Simulation summary

Compound, Symmetry, Case, Method, Remark, Result, lab value
CaH2P4O12, "P21/c, #14", -, DFT-r2SCAN, -, bulk modulus B 37 GPa, -
BaGeN2, "I-42d, #122", -, r2SCAN shifted to the HSE06 gap, -, n_o(589 nm) 2.46; c-axis refractive index at 589 nm 2.34, -
"Mg(0001) (P63/mmc)/CuAl(11-2) (C2/m) interface, coincidence cell 2", -, -, r2SCAN+rVV10, -, interface separation energy 1.86 J/m²; d_min (film–substrate) 2.50 Å; contact potential -0.516 eV, -
ScAsS3, "Pnma, #62", -, r2SCAN+rVV10, -, avg. Bader charge (Sc) 1.85 e; avg. Bader charge (As) 0.91 e; avg. Bader charge (S) -0.92 e, -
BaTiS3, Cmmm, on the lattice of BaHfS3, TASK, -, calculated electronic band gap 0.5 eV, "unstrained BaTiS3 (hexagonal, P63cm): band gap 0.3 eV (approximate value)"
In7Sn2, "P-31m, #162", "+1.6% biaxial strain in the (11-20) plane, other dimensions held", DFT-PBEsol, -, lowest optical phonon frequency at Γ (imaginary shown as negative) 29.59 cm^-1, -
Y2Co3Ru, "P63/mmc, #194", -, DFT-r2SCAN, -, principal component of the electric field gradient at the ruthenium site -6.77 ×10²¹ V/m²; ruthenium electric field gradient (EFG) asymmetry parameter 0.00; abs(C_Q) for Ru 75.3 MHz; highest ν_NQR(Ru) 22.6 MHz, -
La4Ni3O8, "I4/mmm, #139", -, r2SCAN+U, -, maximum on-site magnetic moment 1.39 μ_B; magnetization 0.00 T; E(lowest non-FM order) − E(FM) -64 meV per magnetic atom, -
wurtzite AlN, -, "substitutional scandium on the aluminum site, in the growth that favours it most", r2SCAN with HSE06 band edges, -, energy of formation for net charge +1 with the electron chemical potential at the VBM 1.19 eV; energy of formation for net charge 0 with the electron chemical potential at the VBM 1.33 eV; energy of formation for net charge -1 with the electron chemical potential at the VBM 7.09 eV, -
HfS2(0001) (P-3m1)/ZnSiO3(110) (C2/c) heterojunction, -, -, r2SCAN+rVV10 with HSE06 band edges, -, valence band lineup (HfS2 measured from ZnSiO3) 2.29 eV; conduction band lineup (HfS2 measured from ZnSiO3) -1.41 eV, -
SrLaPt2Ge4, "Amm2, #38", -, DFT-r2SCAN, -, bare conduction-electron plasma energy E_p 4.42 eV; smallest principal value of unscreened ħω_p 2.49 eV; lowest plasmon energy 13.12 eV; total solar absorptance of an opaque surface 45 %; VLT (10 nm film) 33 %; spectral width of the indefinite-permittivity range 0.00 eV, -
K2NiF6, Fm-3m, -, DFT-HSE06, -, calculated electronic band gap 4.6 eV, -
Y8RuAl3, "P63mc, #186", -, DFT-r2SCAN, -, resistivity–mean free path product along the worst axis 45.2 ×10⁻¹⁶ Ω m², -
Hf2MnZn6, P-3m1, -, DFT-r2SCAN, -, volume scaling exponent of the magnetic moment 0.72; K 111 GPa, -
BaMg4Pd, Pmma, -, DFT-r2SCAN, -, density of electronic states at ε_F 0.55 per eV per atom, -
UFe2Zn20, "Fd-3m, #227", -, DFT-r2SCAN, -, d_NN(Fe–Zn) 2.47 Å; d_NN(Zn–Zn) 2.61 Å; d_NN(U–Zn) 3.02 Å, -
cubic CdF2, -, -, DFT-HSE06, -, calculated E_g (direct) 5.73 eV, smallest direct gap 8.7 eV
AuGeAs, "C2, #5", -, DFT-r2SCAN, -, Au 5d electron count per atom (filled states) 9.5; VBM-referenced center of mass of the occupied Au 5d partial DOS -4.90 eV; Ge 4s electron count per atom (filled states) 1.5; VBM-referenced center of mass of the occupied Ge 4s partial DOS -8.63 eV; Ge 4p electron count per atom (filled states) 2.7; VBM-referenced center of mass of the occupied Ge 4p partial DOS -3.35 eV, -
C11H11FN2OS, "P-1, #2", -, r2SCAN+rVV10 shifted to the HSE06 gap, -, index of refraction at 589 nm along a principal axis tilted 48° from b 1.75; n at 589 nm along the indicatrix axis 8° from the crystallographic c axis 1.77; refractive index at 589 nm in a direction 30° from the a axis 1.89, -
ScIr2, "P63/mmc, #194", -, DFT-r2SCAN, -, calculated electronic band gap 0.0 eV, "ScIr2 (phase not stated): band gap 0 eV (a metal, no gap)"
Au2Al, "P63/mmc, #194", -, DFT (LDA), -, volume 17 Å³/atom, -
Tl3Np3TiS8, "R-3m, #166", -, r2SCAN+rVV10, -, abs(m_spin) on Np (SOC) 3.35 μ_B; abs(m_spin) on Ti (SOC) 0.43 μ_B; net spin moment μ_S from a spin-orbit calculation 11.60 μB per formula unit, -
CuAlHfS4, "Imma, #74", -, DFT-r2SCAN, -, rms vibrational amplitude of Cu in the a direction at 298 K 0.105 Å; root mean square displacement (RMSD) of Cu along the crystallographic b axis at 298 K 0.107 Å; u_rms of Cu along c at 298 K 0.109 Å; rms vibrational amplitude of Al in the a direction at 298 K 0.085 Å; root mean square displacement (RMSD) of Al along the crystallographic b axis at 298 K 0.092 Å; u_rms of Al along c at 298 K 0.104 Å, -
C4H5FO2, "P21/c, #14", -, r2SCAN+rVV10, -, electron DOS effective mass 3.2 mₑ; effective density of states at the conduction band edge at room temperature 1.5e+20 per cm³; energy separation to the next conduction band 0.00 eV; m_h 7.6 mₑ; hole DOS mass m_dh 13 mₑ; valence-band effective DOS at room temperature 1.1e+21 per cm³, -
cristobalite-type GeO2, "P41212, #92", -, DFT-PBEsol, doubtful, average lattice thermal conductivity at room temperature 5.664 W/(m·K); lattice contribution to the c-axis thermal conductivity at room temperature 7.696 W/(m·K); Tr(κ_L)/3 at room temperature with zero isotopic mass variance 5.702 W/(m·K), "GeO2 (P42/mnm): thermal conductivity 52.9 W/(m K) (film, 1100 nm, along c, 300 K, time-domain thermoreflectance)"
orthorhombic perovskite ScAlO3, -, -, DFT-r2SCAN, -, pressure coefficient of the highest-frequency mode 4.3 cm-1/GPa; Grüneisen parameter of the highest-frequency mode 1.34; smallest Gruneisen parameter of phonon modes at 50 cm-1 and above 0.88; B_0 226 GPa, bulk modulus 218 GPa (isothermal equation of state from diffraction to 5.2 GPa)
NiW2O6, "P1, #1", -, r2SCAN+U, -, maximum on-site magnetic moment 1.62 μ_B; magnetization 0.00 T; E(lowest non-FM order) − E(FM) -45 meV per magnetic atom, -
Pt2ZrAl, Pnma, -, DFT-r2SCAN, -, avg. Bader charge (Pt) -1.92 e; avg. Bader charge (Zr) 1.83 e; avg. Bader charge (Al) 2.00 e, -
"GaAs(110) (F-43m)/AlInP2(112) (P-4m2) [zincblende (110)] interface, coincidence cell 2", -, -, r2SCAN+rVV10, -, interface separation work (W_sep) 1.84 J/m²; closest approach of atoms across the junction 2.36 Å; interface dipole 0.05 eV, -
AgAlP2S6, "Fdd2, #43", "substitutional chlorine on the sulfur site, site 16b at 0.03 0.27 0.66, in the growth that favours it most", r2SCAN with HSE06 band edges, -, E_form (E_F at midgap) 1.25 eV, -
ordered Sc2Se0.5S2.5, "C2/m, #12", "scandium-site vacancy, site 4i at 0.49 0 0.73", r2SCAN with HSE06 band edges, further charges may be stable, N_unpaired (q = +1) 0.00; N_unpaired (q = -2) 1; N_unpaired (q = -3) 0.00, -
Cd3ZnS3Te, Pm, "+1% biaxial strain in the (010) plane, other dimensions held", DFT-PBEsol, -, energy difference ΔE with respect to the unstrained lattice 2.030 meV atom⁻¹; average in-plane stress (tensile positive) 1.255 GPa, -